Calculated properties

According to Slack's formula on r2SCAN's elastic constants, ZnBeO2 [Pna2_1, no. 33] has a κ_lat at 300 K from Slack's equation of 9.29 W/mK.
According to r²SCAN, IrV2O6 [P2_1/c, no. 14] has a maximum local magnetic moment of 0.57 μB, a saturation magnetisation μ_0M_s of 0.13 T, a magnitude of the spin polarisation P at the Fermi energy of 52 % and a ferromagnetic stabilization energy relative to the lowest competing magnetic order of 10 meV per magnetic atom.
According to r2SCAN+rVV10, Cs2Na3Br5 [C2/m, no. 12] has an E_f of -1.87 eV per atom.
At the a dielectric-dependent hybrid + spin-orbit coupling level, the AgTa0.5Nb0.5O3/LaAl0.75Y0.25O3 heterojunction (substrate: LaAl0.75Y0.25O3(001)) (remark: this method failed a lab check: barrier for electrons) shows an electron barrier from AgTa0.5Nb0.5O3 into LaAl0.75Y0.25O3 of 2.972 eV.
At the r²SCAN level, caesium aluminium molybdate [P-3m1, no. 164] (remark: has imaginary modes) shows a most negative phonon frequency of -37 cm⁻¹ and an ω_max of 1026 cm⁻¹.
At the r²SCAN level, Mg5Rh4Pt [P4/mmm, no. 123] shows a R(450 nm) of 55 %, a R(550 nm) of 59 %, a R(633 nm) of 62 % and a R(650 nm) of 63 %.
At the r²SCAN level, Sr2AgPtO6 [P2_1/c, no. 14] shows an rms vibrational amplitude of Ag in the a direction at 298 K of 0.082 Å, a root-mean-square displacement of silver atoms along b at 298 K of 0.081 Å, a root mean square atomic displacement (Ag, ∥ c, 298 K) of 0.076 Å, an rms vibrational amplitude of Sr in the a direction at 298 K of 0.096 Å, a root-mean-square displacement of strontium atoms along b at 298 K of 0.096 Å and a root mean square atomic displacement (Sr, ∥ c, 298 K) of 0.094 Å.
At the r2SCAN+rVV10 level, C10H10Cl2N2O [P-1, no. 2] shows a m*_DOS (electrons) of 5.9 m0, an effective conduction band density of states (300 K) of 3.6e+20 cm⁻³, an energy separation between the two lowest conduction bands of 0.12 eV, a mh* of 4.0 m0, a DOS effective mass m*_DOS (holes) of 5.9 m0 and an effective DOS Nv (T = 300 K) of 3.6e+20 cm⁻³.
According to GGA-PBEsol, Mo3Ru5 [P-6m2] has a lowest optical phonon frequency at Γ (imaginary shown as negative) of 58.74 cm⁻¹, a basal-plane resistivity due to electron-phonon scattering at 300 K of 16.10 μΩ·cm, a c-axis electron-phonon resistivity at 300 K of 31.98 μΩ·cm, an electron-phonon interaction constant lambda of 0.711 and an electronic MFP λe (T = 300 K) of 4.212 nm.
At the vdW-DF2 level, iron(II) orthogermanate [Fd-3m, no. 227] shows a theoretical bandgap energy of 0.00 eV. Experimentally, Fe2GeO4 (Fd-3m) has an optical gap of 2.3 eV (spinel, single crystal, approximate, optical absorption edge).
According to r²SCAN, Ti4PdIn [P4/mmm, no. 123] has an unscreened Drude plasma frequency ħω_p of 3.75 eV, a smallest principal Drude plasma energy ħω_p of 2.61 eV, a first (lowest) plasmon energy of 14.00 eV, a localized surface plasmon resonance quality factor −ε1/ε2 at 633 nm of 0.10, an αs (opaque sample) of 42 % and a visible light transmittance of a 10 nm film of 21 %.
According to r²SCAN, KSbTeO6 [P312, no. 149] has a mean Bader effective charge QB of K of 0.90 e, a mean Bader effective charge QB of Sb of 3.04 e, a mean Bader effective charge QB of Te of 3.39 e and a mean Bader effective charge QB of O of -1.22 e.
At the r2SCAN+rVV10 level, Tl2CuCdCl5 [Cmc2_1, no. 36] shows a Tl 6s electron count per atom (filled states) of 1.9, a centroid of the occupied Tl 6s PDOS (E_VBM = 0) of -4.63 eV, a Tl 6p electron count per atom (filled states) of 0.8, a Cu 3d electron count per atom (filled states) of 9.8, a centroid of the occupied Cu 3d PDOS (E_VBM = 0) of -0.79 eV and a Cd 4d electron count per atom (filled states) of 10.
At the r²SCAN level, Lu3S4 [Cmmm, no. 65] shows a r.m.s. velocity on the Fermi surface of 8.19 10⁵ m/s, an intraband plasma frequency for a-axis polarisation of 3.41 eV, a plasma frequency along the b axis of 4.24 eV and an ωp,c of 4.31 eV.
At the r²SCAN level, Hf2V3Cr [R-3m, no. 166] shows an E_f of 0.01 eV per atom.
According to r²SCAN, eta-trimanganese dinitride [I4/mmm, no. 139] (remark: not the ground state) has a density of electronic states g(E) within roughly 0.4 eV on either side of the Fermi level of 0.443 states/eV per atom, a spin polarization near EF of 9.23 % and a largest on-site spin moment of 3.364 μB. In the lab, it shows an ordered moment of 3.4 μB (for Mn, 11 K, neutron powder diffraction).